[r2SCAN+SOC] Cd2CrGa3O8 (R-3m): orbital moment μL of Cr for spins parallel to the c axis = -0.022 μB, m_orb(Cr) for M ∥ a = -0.026 μB
[HSE06] α-SnO (P4/nmm), F on O's site next to a vacancy of O: (+3/+1) thermodynamic transition level above the valence band edge = 0.19 eV, (+3/+1) thermodynamic transition level below the conduction band edge = 0.42 eV
[r2SCAN shifted to the HSE06 gap] Np2Zr2O5Se2 (I4/mmm): calculated absorption edge offset above Eg = 0.00 eV, photon energy at which the direct absorption coefficient reaches 10 μm⁻¹ = 2.37 eV, optical absorption coefficient for vertical transitions at a wavelength of 589 nm = 7.1 per μm, photovoltaic efficiency limit of a 0.5 μm film from direct optical transitions = 30.8 %
[r2SCAN] AuGe2PtSc2 (P3m1): plasma frequency = 3.8 eV, RMS Fermi speed = 0.59 ×10⁶ m/s, D(EF) including both spins = 0.28 per eV per atom, dimensionless electron–phonon coupling (EPC) strength λ = 0.29, transport e-ph coupling strength (λtr) = 0.32, phonon energy at 50% of the integrated transport EPC strength λtr = 13 meV
[HSE06] Sn4HgSeTe4 (I4mm), +4.5% shear strain between [110] and [001]: calculated VBM–CBM gap = 0.00 eV
[r2SCAN+rVV10] monolayer InSe supported on Mg(10-10): rigid work of separation = 0.416 J m⁻², sheet-to-surface distance = 2.608 Å, WF of the contact = 3.785 eV
[r2SCAN+U] MnO7Ra2Si2 (P-42_1m): Néel transition temperature = 2.9 K, mean-field transition temperature TMF = 5.0 K, Weiss temperature = -4.8 K, width of the magnon spectrum = 0.53 meV, highest magnon speed = 0.32 km s⁻¹, lowest magnon velocity = 0.08 km s⁻¹
[r2SCAN+rVV10] VS2 (P63mc): mean atoms-in-molecules (AIM) charge on V = 1.51 e, mean atoms-in-molecules (AIM) charge on S = -0.76 e
[r2SCAN] ZnTe(110) with a Nb3Ga2 overlayer: interfacial energy γ = 1.27 J m⁻²
[PET-OMAD-S (machine-learned potential)] Cd2HgSn2Te5 (Imm2), lattice fixed to that of HgPb2Sn2Te5: frequency of the lowest Γ-point optical mode (negative values denote imaginary frequencies) = 13.20 cm-1
[r2SCAN+rVV10 with HSE06 band edges] rhombohedral RbErO2(0001)/orthorhombic GeSe(100) heterojunction (remark: 4f levels left out): ΔEv (RbErO2 relative to GeSe) = 0.31 eV, ΔEc (RbErO2 relative to GeSe) = 4.06 eV
[r2SCAN] O6TeY2 (P2_12_12_1): total (electronic + ionic) dielectric constant = 12.2
[HSE06] spinel CdGa2O4: calculated direct band gap = 3.50 eV, calculated Eg (with SOC) = 3.40 eV [expt.: band gap 3.5 eV (powder, diffuse reflectance)]
[r2SCAN] wurtzite BeO (P6_3mc): effective mass of electrons = 0.58 m_0
[r2SCAN+rVV10] Bi3K3Se8U (R-3m): U spin moment magnitude (with SOC) = 1.83 μB
[r2SCAN and r2SCAN+rVV10] Al3Cl12Dy (P3_112): optical dielectric constant = 2.49, ionic dielectric constant = 1.47, refractive index = 1.58, birefringence Δn = 0.017, sub-gap reflectivity R = 0.050, electronic polarizability = 37.3 Å³ per formula unit
[r2SCAN+rVV10] Cs4Sb2Se5 (Cm): cell volume per atom = 42.2 Å³ per atom
[r2SCAN+SOC] KS2Tm (R-3m), n-type carriers: absolute Seebeck coefficient S(T = 900 K) at doping level N = 1e+18 cm⁻³ = -683 μV K⁻¹, absolute Seebeck coefficient S(T = 900 K) at doping level N = 1e+19 cm⁻³ = -485 μV K⁻¹, absolute Seebeck coefficient S(T = 900 K) at doping level N = 1e+20 cm⁻³ = -290 μV K⁻¹, absolute Seebeck coefficient S(T = 900 K) at doping level N = 1e+21 cm⁻³ = -120 μV K⁻¹
[r2SCAN with HSE06 band edges] 4H-SiC (P63mc), Ba on Si's site, site 2a at 0 0 0: (+2/+1) thermodynamic transition level above the valence band edge = 0.78 eV, (+2/+1) thermodynamic transition level below the conduction band edge = 2.36 eV, (+1/0) thermodynamic transition level above the valence band edge = 1.21 eV, donor ionization energy (+1/0) = 1.93 eV, acceptor ionization energy (0/-1) = 1.65 eV, (0/-1) thermodynamic transition level below the conduction band edge = 1.50 eV
[r2SCAN+rVV10] Br4ORe (I4/m): Re–O nearest-neighbor distance = 1.85 Å, Re–Br nearest-neighbor distance = 2.46 Å
[r2SCAN] AuGaK (Pnma): modulus of rigidity (G) = 11 GPa, Young's modulus E = 31 GPa
[HSE06+SOC] I6Rb2Te (Fm-3m), n-type carriers: absolute Seebeck coefficient S(T = 300 K) at doping level N = 1e+18 cm⁻³ = -445 μV K⁻¹, absolute Seebeck coefficient S(T = 300 K) at doping level N = 1e+19 cm⁻³ = -252 μV K⁻¹, absolute Seebeck coefficient S(T = 300 K) at doping level N = 1e+20 cm⁻³ = -93 μV K⁻¹, absolute Seebeck coefficient S(T = 300 K) at doping level N = 1e+21 cm⁻³ = -21 μV K⁻¹
[GAM] Ba2LaNbO6 (R-3), -1.6% biaxial strain in the (0001) plane: relative permittivity εr (electronic contribution, averaged over directions) = 4.800, long-wavelength index of refraction (isotropic average) = 2.191, extraordinary minus ordinary refractive index = -0.021
[r2SCAN+rVV10] LaRbS3Zn (Cmcm): density-of-states mass of conduction electrons = 0.61 m_0, effective DOS Nc (T = 300 K) = 1.2e+19 per cm³, energy difference between the first and second conduction bands = 0.14 eV, mh = 2.0 m_0, hole DOS effective mass = 5.6 m_0, Nv at room temperature = 3.3e+20 per cm³
[r2SCAN+rVV10 with HSE06 band edges] C18H18Br2N2 (P21/c), P on N's site, in equilibrium with the phases into which the crystal would decompose (remark: Its formation energy is below zero at every Fermi level, so either the crystal takes up this defect in bulk, or a competing phase that would limit it isn't listed): formation energy E_f of the defect with charge -1 for a Fermi level at the top of the valence band = 4.34 eV
[r2SCAN+rVV10 with HSE06 band edges] AgIn2AsS2 (I-4m2), Ag vacancy, in the growth that favours it most: formation energy E_f of the defect with charge 0 for a Fermi level at the top of the valence band = 1.31 eV, formation energy E_f of the defect with charge -1 for a Fermi level at the top of the valence band = 1.37 eV
[HSE06] CoRhW2 (P4/mmm): calculated VBM–CBM gap = 0.00 eV
[r2SCAN+rVV10] antifluorite Li2O(111) with a cubic TaN(100) overlayer (remark: this method failed a lab check: work of separation): W_sep = 0.999 J m⁻²
[r2SCAN] LaNi4Si (Cmmm): rms displacement u_rms of Si along [100] at T = 298 K = 0.080 Å, rms displacement of Si along the b axis at 298 K = 0.075 Å, r.m.s. amplitude of thermal vibration of Si along the c-axis at T = 298 K = 0.067 Å
[r2SCAN+rVV10] NdS4TbTl2 (P2/m): effective hole mass along the ab-plane normal = 0.21 m_0, effective hole mass parallel to b = 0.53 m_0, hole effective mass along a = 0.54 m_0
[r2SCAN] H7Li3Os (Cm): energy above the ground-state hull = 40 meV/atom, energy of cohesion = 3.01 eV atom⁻¹, density ρ = 4.20 g/cm3, formation energy with SOC = -0.356 eV atom⁻¹
[HSE06] MoO3-II (P21/m), interstitial Cu: (+3/+2) thermodynamic transition level above the valence band edge = 0.06 eV, (+3/+2) thermodynamic transition level below the conduction band edge = 3.49 eV, (+2/+1) thermodynamic transition level above the valence band edge = 2.12 eV, (+2/+1) thermodynamic transition level below the conduction band edge = 1.43 eV, (+1/0) thermodynamic transition level above the valence band edge = 2.89 eV, donor ionization energy (+1/0) = 0.65 eV